Within r2SCAN, Ni2Ga3 (P-3m1, trigonal) is found to have a formation energy per atom of -0.4 eV atom⁻¹.
Within r2SCAN, HgGaAlS4 (I-4, tetragonal) is found to have a formation energy per atom of -0.8 eV atom⁻¹.
Within BEEF-vdW, WRu (Imma, orthorhombic) (remark: doubtful: it includes the strain energy of another functional's geometry) is found to have a formation energy per atom of 0.2 eV atom⁻¹.
Within r2SCAN, CoCuSb (F-43m, cubic) is found to have a formation energy per atom of 0.4 eV atom⁻¹.
BaBe2PAs (I4mm, tetragonal) was studied in HSE06, where its formation energy per atom equals -0.8 eV atom⁻¹.
HfPt2SSe5 (Cm, monoclinic) was studied in LDA (remark: doubtful: it includes the strain energy of another functional's geometry), where its formation energy per atom equals -0.7 eV atom⁻¹.
Within rVV10, MgHg4Se3Te2 (R3m, rhombohedral) (remark: doubtful: it includes the strain energy of another functional's geometry) is found to have a formation energy per atom of -0.3 eV atom⁻¹.
B3 aluminium antimonide was studied in HSE06+D3, where its formation energy per atom equals -0.2 eV atom⁻¹. Measurements on AlSb (F-43m) find a formation enthalpy of -50.4 kJ/mol.
KCr2Te4 (P2/m, monoclinic) was studied in r2SCAN+rVV10, where its formation energy per atom equals -0.6 eV atom⁻¹.
Within r2SCAN, Ba4MgSb3O12 (Im-3m, cubic) is found to have a formation energy per atom of -2.4 eV atom⁻¹.
Within SOGGA11, Sc2GeSe4 (R-3m, rhombohedral) (remark: doubtful: it includes the strain energy of another functional's geometry) is found to have a formation energy per atom of -0.6 eV atom⁻¹.
Within r2SCAN+rVV10, PbY4Te3 (I4/mmm, tetragonal) is found to have a formation energy per atom of -1.4 eV atom⁻¹.
CaAu4Ga2Sn (R-3m, rhombohedral) was studied in r2SCAN, where its formation energy per atom equals -0.4 eV atom⁻¹.
Cd4ZnHgSe6 (P1) was studied in HSE06, where its formation energy per atom equals -0.7 eV atom⁻¹.
Within r2SCAN, Zn2VN3 (Cmc21) is found to have a formation energy per atom of -0.6 eV atom⁻¹.
Within HSE06, Ag2HgSiO4 (Fmm2, orthorhombic) is found to have a formation energy per atom of -1.1 eV atom⁻¹.